1. FePd7 in Fm-3m, (331) surface: r2SCAN surface energy per unit area 1.75 J/m2
2. zirconium oxide (ZrO₂) in Pca2₁, orthorhombic, evaluated at temperature T = 300 K: r2SCAN size of cubic forces relative to harmonic forces in per cent for classical thermal motion 12, percentage contribution of four-phonon processes to the scattering of heat-carrying phonons 3, 100 × κ_C/(κ_P + κ_C) 6
3. amorphous Zr60Mg40 oxide: r²SCAN+rVV10 (remark: a learned potential made the glass) c_v (harmonic, 100 K) 0.196 J g⁻¹ K⁻¹, c_v (harmonic, 150 K) 0.321 J g⁻¹ K⁻¹, c_v (harmonic, 200 K) 0.420 J g⁻¹ K⁻¹, c_v (harmonic, 250 K) 0.492 J g⁻¹ K⁻¹, c_v (harmonic, 300 K) 0.544 J g⁻¹ K⁻¹, c_v (harmonic, 400 K) 0.608 J g⁻¹ K⁻¹
4. SrAg₂SnSe₄ (strontium silver tin selenide) in I222, orthorhombic: HSE06 + SOC Seebeck coefficient α at 300 K without doping -148 μV/K, Seebeck coefficient α at 600 K without doping -65 μV/K, Seebeck coefficient α at 900 K without doping -23 μV/K
5. Sc₂ZnSSe₃ in P1, triclinic: HSE06 V/N 27.7 Å³/atom
6. delafossite CoCuO₂: r²SCAN+U copper phonon band centre 177 cm⁻¹, cobalt phonon band centre 359 cm⁻¹, oxygen phonon band centre 563 cm⁻¹
7. Zr₂Pd₃Si₄ (zirconium palladium silicide) in Cmce, orthorhombic: r2SCAN reflectance (λ = 450 nm) 47 %, reflectance (λ = 550 nm) 49 %, reflectance (λ = 633 nm) 49 %, reflectance (λ = 650 nm) 50 %
8. Pt3Al in P4/mbm: G₀W₀@r²SCAN inelastic lifetime τ of 2 eV electrons in the G0W0 approximation 7.9 fs, electron IMFP at 2 eV (G0W0) 5.0 nm, electron IMFP at 5 eV (G0W0) 2.4 nm, inelastic lifetime τ of 2 eV holes in the G0W0 approximation 4.9 fs, inelastic scattering length of holes at 2 eV in the G0W0 approximation 1.0 nm
9. Ni₄Zr₂HfGe₂Si₂ in Immm, orthorhombic: PBEsol formation energy per atom -0.88 eV atom⁻¹
10. Cu₄TiSe₄ (copper titanium selenide) in I4̄2m, tetragonal: HSE06 theoretical band-gap energy 2.09 eV [experiment: Cu4TiSe4 (cubic, sulvanite-related 2x2x2 superstructure, F-43c): band gap = 1.15 eV (film, spectroscopic ellipsometry)]
11. Ba-Rh-Ir-Ga compound BaRhIr₂Ga₄ in R3̄m, rhombohedral: r2SCAN DOS at E_F with SOC 0.40 per eV per atom
12. Ge₂TeSe in R3̄m, rhombohedral, electrons: r²SCAN + SOC (remark: The undoped crystal's own electrons and holes change the coefficient by 10 μV/K or more up to 10¹⁸ per cm³ at 300 K, up to 10¹⁹ at 600 K and up to 10²⁰ at 900 K, and the second set's often at heavier doping and lower temperature too. Those values, of which some even have their sign reversed, hang on the gap, and on giving electrons and holes the same relaxation time. r2SCAN usually makes a gap too narrow. HSE06 gives these bands a gap of 0.44 eV) Seebeck coefficient at 300 K and a carrier concentration of 1e+18 cm⁻³ -365 μV/K, Seebeck coefficient at 300 K and a carrier concentration of 1e+19 cm⁻³ -233 μV/K, Seebeck coefficient at 300 K and a carrier concentration of 1e+20 cm⁻³ -144 μV/K, Seebeck coefficient at 300 K and a carrier concentration of 1e+21 cm⁻³ -92 μV/K
13. SrNb₈O₁₄ (strontium niobium oxide) in Pbam, orthorhombic, electrons: r²SCAN + SOC (remark: The undoped crystal's own electrons and holes change the coefficient by 10 μV/K or more up to 10¹⁹ per cm³ at 600 K and up to 10²⁰ at 900 K, and the second set's often at heavier doping and lower temperature too. Those values hang on the gap, and on giving electrons and holes the same relaxation time. r2SCAN usually makes a gap too narrow. HSE06 gives these bands a gap of 0.92 eV) Seebeck coefficient at 300 K and a carrier concentration of 1e+18 cm⁻³ -593 μV/K, Seebeck coefficient at 300 K and a carrier concentration of 1e+19 cm⁻³ -402 μV/K, Seebeck coefficient at 300 K and a carrier concentration of 1e+20 cm⁻³ -206 μV/K, Seebeck coefficient at 300 K and a carrier concentration of 1e+21 cm⁻³ -46 μV/K
14. Ba2Cu2MnO2Se2 in I4/mmm: SCAN+rVV10 (remark: doubtful: it includes the strain energy of another functional's geometry) formation energy per atom -1.68 eV atom⁻¹
15. InGaN2 in R-3m, at 1.5 GPa: r2SCAN (remark: doubtful: the pseudopotential, basis or grid may have caused an error) lowest zone-center optical phonon frequency (negative if imaginary) 143.5 cm⁻¹
16. CaCuRhF₆ (calcium copper rhodium fluoride) in P4₂nm, tetragonal: r²SCAN shifted to the HSE06 gap ordinary refractive index at 589 nm 1.83, refractive index at 589 nm for light polarized along c 1.92
17. Y-Ru-Au-Ga compound Y₂RuAuGa₄ in Amm2, orthorhombic: r2SCAN dip position in the reflection spectrum 400 nm, reflectance at the dip 47 %
18. HgGa₂Br₈ (mercury gallium bromide) in C2/m, monoclinic: r²SCAN+rVV10 m_h* along b 1.9 m₀, hole eff. mass (2° from [101̄]) 7.0 m₀, m_h at 26° to the (001) plane normal 9.7 m₀
19. Ca₂PtGe₃ (calcium platinum germanide) in P6/mmm, hexagonal, Ge 3d5/2 core level: HSE06 binding energy below the Fermi energy 28.49 eV
20. orthorhombic tritantalum pentanitride, Y dopant on a Ta site, direct coordinates 0 0.2 0.25, Wyckoff symbol 4c: r²SCAN with HSE06 band edges (remark: further charges may be stable) transition level (3+/4+) above E_v 0.19 eV, transition level (3+/4+) below E_c 2.05 eV
21. TaWB₃ (tantalum tungsten boride) in Cmcm, orthorhombic: r2SCAN imaginary part of the interband dielectric function at 3 eV 12, imaginary part of the interband dielectric function at 5 eV 10
22. Al2SiO in I-42d: HSE06 + SOC Seebeck coefficient α at 300 K without doping 22 μV/K, Seebeck coefficient α at 600 K without doping 21 μV/K, Seebeck coefficient α at 900 K without doping 19 μV/K
23. Ta-W-Ti compound Ta₂WTi₂ in I4mm, tetragonal: optB88-vdW density of states N(E) averaged over approximately E_F ± 0.2 eV 1.763 states/eV per atom
24. Ti₃S₅Se in P3m1, trigonal: rVV10 compression modulus 46 GPa
25. K₅Na₃I₈ (potassium sodium iodide) in R3̄m, rhombohedral: r²SCAN+rVV10 formation energy relative to the convex hull 13 meV per atom, E_coh per atom 2.82 eV atom⁻¹, ρ 3.40 g cm⁻³, formation enthalpy with spin-orbit coupling -1.583 eV atom⁻¹
26. In4Te2SeS in R3m: r²SCAN+D3(BJ) theoretical E_g^dir 0.609 eV
27. Sr3LaNb3O12 in R3, at 300 K: r2SCAN κ_lat 2.2 W/(m K), lattice thermal conductivity κ_pure of isotopically pure material 2.2 W/(m K), κ_ph with boundary scattering for 100 nm grains 1.8 W/(m K), thermal diffusivity α (lattice only) 0.90 mm²/s, heat capacity at constant volume (C_v) 2.47 MJ/(m³ K), heat-capacity-weighted anharmonic linewidth (% of frequency) 4.0
28. ScTi4C4O in I4/m, spin-orbit: if heavy: r2SCAN phonon-limited resistivity at 300 K along the most conductive direction (r2SCAN, with any spin-orbit correction) 11.79 uOhm cm, resistivity anisotropy ρ_max/ρ_min (r2SCAN, with any spin-orbit correction) 1.72, phonon-limited resistivity at 77 K from the Ziman formula (r2SCAN, including any spin-orbit correction) 0.67 uOhm cm, phonon-limited temperature coefficient of resistivity α (300 K) 0.529 % per K, r2SCAN Drude scattering time τ of electrons at 300 K, including any SOC correction 19.4 fs, r2SCAN plasma energy including any spin-orbit correction 3.92 eV
29. K₃Ag₃As₂ (potassium silver arsenide) in R3̄m, rhombohedral: r²SCAN + SOC Seebeck coefficient α at 600 K without doping -642 μV/K, Seebeck coefficient α at 900 K without doping -495 μV/K
30. Ag2Al2Te3Se in C2, holes: HSE06 + SOC Seebeck coefficient at 300 K and a carrier concentration of 1e+18 cm⁻³ 410 μV/K, Seebeck coefficient at 300 K and a carrier concentration of 1e+19 cm⁻³ 226 μV/K, Seebeck coefficient at 300 K and a carrier concentration of 1e+20 cm⁻³ 109 μV/K, Seebeck coefficient at 300 K and a carrier concentration of 1e+21 cm⁻³ 52 μV/K
31. Mn₂Sr₂OTe₂F₂ in I4/mmm, tetragonal, at the lattice parameters of Sr₂Mn₂OSe₂F₂: LDA density of states N(E) averaged over approximately E_F ± 0.2 eV 0.204 states/eV per atom, maximum spin magnetic moment on a single atom 3.817 μB
32. TiRh2Ge in I4/mmm: HISS density of states N(E) averaged over approximately E_F ± 0.4 eV 0.133 states/eV per atom, frequency of the highest optical mode at Γ in the computed cell 332.8 cm⁻¹